Calculated properties

r²SCAN+U+rVV10 gives CsRbCoCl4 (#11) a calculated minimum direct band gap of 3.66 eV.
r²SCAN+rVV10 gives a film of trigonal germanium dioxide (10-10) on monoclinic HZO(10-2) [ferroelectric hafnia (210)] an ideal work of separation of 2.67 J/m², a shortest nearest-neighbor distance across the interface of 1.76 Å and an interface dipole of 0.683 eV.
r²SCAN with HSE06 band edges gives the Cd vacancy (VCd) in Cd2(SO4)(OH)2 (#15) a no. of unpaired e⁻ (charge +1) of 1, a no. of unpaired e⁻ (charge 0) of 0.00, a no. of unpaired e⁻ (charge -1) of 1 and a no. of unpaired e⁻ (charge -2) of 0.00.
r²SCAN+U+rVV10 predicts that BaMnSn2Br8 (P-1) has a mean Ba Bader volume of 28.5 Å³, a mean Mn Bader volume of 12.4 Å³, a mean Sn Bader volume of 25.3 Å³ and a mean Br Bader volume of 35.4 Å³.
r²SCAN+D3(BJ)-ATM gives anti-Ruddlesden–Popper Ca4Bi2O (+1.5% shear, axes [100] and [001]) (remark: without LO-TO splitting) a highest optical phonon frequency at Γ of 328 cm-1.
r2SCAN gives Sr3Au3Al2 (#63) a mean Sr Bader volume of 20.8 Å³, a mean Au Bader volume of 38.5 Å³ and a mean Al Bader volume of 14.3 Å³.
HSE06 gives orthorhombic perovskite lanthanum scandate a calculated electronic band gap of 5.87 eV. In the lab, LaScO3 (Pnma) shows a band gap of 6.0 eV (onset of optical conductivity).
r2SCAN predicts that MgZnGeO4 (#91) has a vibrational free energy at 50 K of 75 meV atom⁻¹, a vibrational free energy at 100 K of 74 meV atom⁻¹, a vibrational free energy at 200 K of 68 meV atom⁻¹, a vibrational free energy at 298 K of 55 meV atom⁻¹, a vibrational free energy at 600 K of -18 meV atom⁻¹ and a vibrational free energy at 1000 K of -170 meV atom⁻¹.
r²SCAN+D3(BJ) predicts that indium bismuthide (InBi) (#129) ((100) biaxial strain, ε = -3.6%) has an average DOS within approximately ±0.2 eV of the Fermi level of 0.269 states/eV per atom.
HSE06 with spin–orbit coupling predicts that free holes in Ag2HgSnSeS3 (#8) has a Seebeck coefficient at 300 K and a carrier concentration of 1e+18 cm⁻³ of 489 uV/K, a Seebeck coefficient at 300 K and a carrier concentration of 1e+19 cm⁻³ of 295 uV/K, a Seebeck coefficient at 300 K and a carrier concentration of 1e+20 cm⁻³ of 137 uV/K and a Seebeck coefficient at 300 K and a carrier concentration of 1e+21 cm⁻³ of 75 uV/K.
r2SCAN gives Na4In3AsS8 (R-3m) an electron effective mass m_n* (density of states) of 0.72 m_0, a N_c at 300 K of 1.5e+19 cm^-3, an energy of the next conduction band above the lowest one of 0.00 eV, an effective mass of holes of 1.3 m_0, a density-of-states mass m_d* for holes of 4.8 m_0 and an effective valence band density of states (300 K) of 2.7e+20 cm^-3.
r2SCAN gives ordered Ba0.5Sr0.5PtSn2 (#38) a DOS at the Fermi level (SOC included) of 0.36 per eV per atom.
HSE06 predicts that K2Ga2Sn (#139) has a calculated band gap with SOC of 0.00 eV.
r2SCAN gives VFe5Ni6 (#12) a N(E_F) of 0.54 per eV per atom.
r²SCAN+rVV10 predicts that melt-quenched amorphous Ge18Sb26Se56 (remark: a learned potential made the glass; this method failed its lab check; its conductivities tend to be low) has a thermal conductivity at 600 K from Allen-Feldman theory of 0.158 W/m·K.
r²SCAN+D3(BJ) predicts that RbBa2TaO5 (#71) ((010)-plane biaxial strain: +1.6%, cell clamped out of plane) has a frequency of the lowest Γ-point optical mode (negative values denote imaginary frequencies) of -45.92 cm-1, a direction-averaged optical dielectric constant of 3.833 and a mean long-wavelength refractive index of 1.958.
PBEsol gives zinc tin antimonide (ZnSnSb2) (#8) (remark: doubtful: it relaxed to a cell whose proportions differ from the given one's by over 8%) an average DOS within approximately ±0.4 eV of the Fermi level of 0.155 states/eV per atom.
r2SCAN predicts that a Ru-for-La substitution (RuLa) in melt-quenched amorphous La40O60 (site-averaged) (remark: the same calculation in HSE06 failed its lab check; a learned potential made the glass) has a transition level ε(3+/2+) measured from the VBM of 0.21 eV, a transition level ε(2+/+) measured from the VBM of 1.56 eV, a transition level ε(+/0) measured from the VBM of 1.70 eV and a transition level ε(0/−) measured from the VBM of 2.31 eV.
r2SCAN gives Pb3O(OH)2I2 (#12) a one-dimensional rms displacement of Pb atoms at 0 K of 0.041 Å, a one-dimensional rms displacement of O atoms at 0 K of 0.069 Å, a one-dimensional rms displacement of H atoms at 0 K of 0.165 Å and a one-dimensional rms displacement of I atoms at 0 K of 0.054 Å.
r²SCAN with spin–orbit coupling gives free holes in cesium magnesium iodide (CsMgI3) (#194) a maximum PF/τ at 300 K with a Seebeck coefficient of at least 100 μV/K in magnitude of 9.8 ×10¹⁰ W/(m K² s).
HSE06+BSE predicts that ordered Na0.75Li0.25Cl0.75Br0.25 (#123) has a binding energy E_bind of the lowest momentum-direct exciton of 0.787 eV, a lowest bright exciton energy of 5.569 eV and a refractive index n at 589 nm with electron-hole interaction of 1.810.
r²SCAN+rVV10 gives CuC2S2O6F6 (P-1) an effective hole mass along a direction 5 degrees from the crystallographic b axis of 3.2 m_0 and an effective hole mass along a direction tilted 14° from the normal to the b–c plane of 35 m_0.
PBEsol+D3(BJ) gives Mg2Al2Te4Se (#164) (uniaxially strained by +0.5% along [1-100]) a calculated electronic band gap of 0.81 eV.
PBEsol gives Ba2AuO2Br (#166) a formation energy from the elements of -2.09 eV per atom.
HSE06 predicts that HfTiMnPd (#99) has a calculated electronic band gap of 0.00 eV.
r²SCAN+rVV10 gives ordered K1.5Li0.5PaSe3 (#12) an electron effective mass m_n* (density of states) of 15 m_0, a N_c at 300 K of 1.5e+21 cm^-3, an energy offset of the next same-spin conduction band of 0.00 eV, a density-of-states mass m_d* for holes of 30 m_0, an effective valence band density of states (300 K) of 4.1e+21 cm^-3 and a separation of the two highest valence bands in the VBM spin channel of 1.89 eV.
HSE06 with spin–orbit coupling predicts that electron transport in zinc-blende boron phosphide has a (S²σ/τ)_max at T = 300 K of 20 ×10¹⁰ W/(m K² s), a (S²σ/τ)_max at T = 600 K of 49 ×10¹⁰ W/(m K² s) and a (S²σ/τ)_max at T = 900 K of 89 ×10¹⁰ W/(m K² s).
r²SCAN+rVV10 predicts that a film of tetragonal Ti4O5(001) on fcc copper(100), lattice match 2 has an ideal work of separation of 2.00 J/m², a shortest nearest-neighbor distance across the interface of 2.31 Å and a work function difference (Ti4O5 minus Cu) of -2.55 eV.
r2SCAN predicts that Ta2NbRh3 (Pmma) has a reflectivity (450 nm) of 56 %, a reflectivity (550 nm) of 57 %, a reflectivity (633 nm) of 59 % and a reflectivity (650 nm) of 60 %.
r2SCAN predicts that Sr2CoRh2 (#71) has a V_zz at the Sr nucleus of -7.39 ×10²¹ V/m², a quadrupole asymmetry parameter for strontium of 0.58, a modulus of the strontium nuclear quadrupole coupling e²Qq/h of 54.5 MHz, a highest-frequency Sr NQR line of 8.83 MHz, a V_zz at the Co nucleus of -0.64 ×10²¹ V/m² and a quadrupole asymmetry parameter for cobalt of 0.83.
r2SCAN gives NiPdZnGa (F-43m) an ε_1 at 633 nm of -4.7 and an imaginary relative permittivity (2nk) at 633 nm of 7.9.
r2SCAN gives Ag3OsCl2F6 (#12) a mean local plus induced spin moment per Os atom of 3 Bohr magnetons.